Q: What does r2SCAN give for Y4SiTeS2 (No. 10)?
A: The V/N is 24.3 Å^3/atom.

Task: estimate the r2SCAN result for Be2RhMn (No. 225).
Answer: V/N 10.6 Å^3/atom

Q: What does r2SCAN give for Ta4TiSr3O15 (No. 7)?
A: The V/N is 13.3 Å^3/atom.

Q: What does r2SCAN give for CdTlK2F5 (No. 71)?
A: The V/N is 18.7 Å^3/atom.

Q: What does r2SCAN give for BaPtP2O8 (No. 12)?
A: The V/N is 13.5 Å^3/atom.

Task: estimate the PET-OMat-S (machine-learned potential) result for Ba6SbP5 (No. 157).
Answer: V/N 35.7 Å^3/atom

Task: estimate the rVV10 result for La10OSe14 (I41/acd).
Answer: V/N 27.7 Å^3/atom
Experimentally, La10OSe14 (I41/acd) has a volume of 26.52 Å³/atom (153 K, diffraction).

Q: What does PBEsol give for CdCaC2O6 (No. 148)?
A: The V/N is 11.8 Å^3/atom.

Q: What does HISS give for In4NPAs2 (No. 160) (-1% uniaxial strain along [1-100])?
A: The V/N is 23.7 Å^3/atom.

Task: estimate the HSE06 result for GaNaGeS4 (No. 82).
Answer: V/N 24.4 Å^3/atom

Q: What does HSE06 give for Ni3CoLa4Ca2 (No. 8)?
A: The V/N is 26.7 Å^3/atom.

Q: What does rVV10 give for AuCaO2 (No. 12)?
A: The V/N is 14.5 Å^3/atom.